First-principles data

[HSE06] Y2Sc3In2N7 (space group R3m, #160), -1.5% biaxial strain parallel to (0001): lattice parameter a = 3.253 Å, lattice constant c = 56.16 Å, volumetric mass density = 6.199 g/cm^3, average nearest-neighbor distance = 2.290 Å, minimum first-shell distance around Sc = 2.248 Å, longest Sc bond length in the first coordination shell = 2.279 Å
[r2SCAN] Ge2N2O (space group Cmc21), +3% uniaxial strain along [010]: lattice parameter a = 9.263 Å, b lattice parameter = 5.948 Å, lattice constant c = 5.114 Å, volumetric mass density = 4.462 g/cm^3, average nearest-neighbor distance = 1.783 Å, minimum first-shell distance around O = 1.758 Å [experimental value: Ge2N2O (Cmc21): a = 9.312, b = 5.755, c = 5.105 Å (diffraction, on the paper's own axes)]
[PBEsol] NbCr2Se6, sheet: lattice parameter a = 3.397 Å, b lattice parameter = 17.52 Å, out-of-plane distance between the outermost atoms = 3.298 Å
[r2SCAN] Ni3GeSi2 (space group P21/m, #11): lattice parameter a = 5.702 Å, b lattice parameter = 3.155 Å, lattice constant c = 7.945 Å, volumetric mass density = 7.088 g/cm^3, average nearest-neighbor distance = 2.337 Å, lattice parameter β (conventional cell) = 91.74 °
[HSE06] GeTiO3 (space group P4mm, #99), at 12 gigapascals: lattice parameter a = 3.703 Å, lattice constant c = 4.058 Å, volumetric mass density = 5.028 g/cm^3, average nearest-neighbor distance = 1.884 Å, minimum first-shell distance around Ti = 1.699 Å, longest Ti bond length in the first coordination shell = 1.699 Å
[HSE06] Ca2BiTaO6 (space group R-3, #148): lattice parameter a = 5.861 Å, lattice constant c = 14.19 Å
[r2SCAN] FePd6In (space group P4/mmm), Ru substituting for Fe, 1 in 4: lattice parameter a = 3.946 Å, lattice constant c = 7.828 Å, mean dopant-site bond length (CN = 12) = 2.751 Å, volumetric strain based on volume per atom = 0.371 %
[r2SCAN] anti-CdI2-type Ti2O (space group P-3m1, #164): lattice parameter a = 2.957 Å, lattice constant c = 4.820 Å, volumetric mass density = 5.083 g/cm^3, average nearest-neighbor distance = 2.145 Å [experimental value: a = 2.959 Å (anti-CdI2 type, 298 K), density = 5 g/cm³ (hexagonal, X-ray density)]
[r2SCAN] PbHfO3 (space group I4/m, #87), at 5 gigapascals: lattice parameter a = 12.46 Å, lattice constant c = 3.931 Å, volumetric mass density = 9.438 g/cm^3, average nearest-neighbor distance = 2.004 Å, average distance from the Hf site to its 6 nearest neighbors = 2.102 Å
[r2SCAN+rVV10] BaTm2CuO5 (space group Pnma, #62): lattice parameter a = 11.968 Å, b lattice parameter = 5.576 Å, lattice constant c = 7.003 Å [experimental value: a = 12.095, b = 5.6, c = 7.06 Å (diffraction, on the paper's own axes)]
[BEEF-vdW] Ni3V2O8 (space group Cmce): lattice parameter a = 5.984 Å, b lattice parameter = 11.549 Å, lattice constant c = 8.319 Å [experimental value: a = 5.934, b = 11.383, c = 8.238 Å (299 K, diffraction, on the paper's own axes)]
[PBEsol] EuIrGe3 (space group I4mm, #107): lattice parameter a = 4.385 Å, lattice constant c = 10.011 Å [experimental value: a = 4.43, c = 10.041 Å (tetragonal BaNiSn3-type, powder XRD)]
[PBEsol] Ag2PbSnS2Se2 (space group C2, #5): lattice parameter a = 10.58 Å, b lattice parameter = 7.029 Å, lattice constant c = 6.878 Å, volumetric mass density = 6.412 g/cm^3, average nearest-neighbor distance = 2.517 Å, lattice parameter β (conventional cell) = 129.4 °
[r2SCAN] Ir4Co (space group R-3m, #166): lattice parameter a = 2.696 Å, lattice constant c = 32.55 Å, volumetric mass density = 20.13 g/cm^3, average nearest-neighbor distance = 2.632 Å
[r2SCAN] RhSb (space group P63/mmc): lattice parameter a = 3.983 Å, lattice constant c = 5.580 Å, volumetric mass density = 9.733 g/cm^3, average nearest-neighbor distance = 2.690 Å [experimental value: RhSb (Pnma): density = 10.27 g/cm³ (X-ray)]
[r2SCAN] Ca6S5 (space group C2/m, #12), S-site Cl (ClS) (site 3 of 3), 1 out of 15: lattice parameter a = 6.950 Å, b lattice parameter = 12.04 Å, lattice constant c = 6.943 Å, mean dopant-site bond length (CN = 6) = 2.932 Å, volumetric strain based on volume per atom = -0.271 %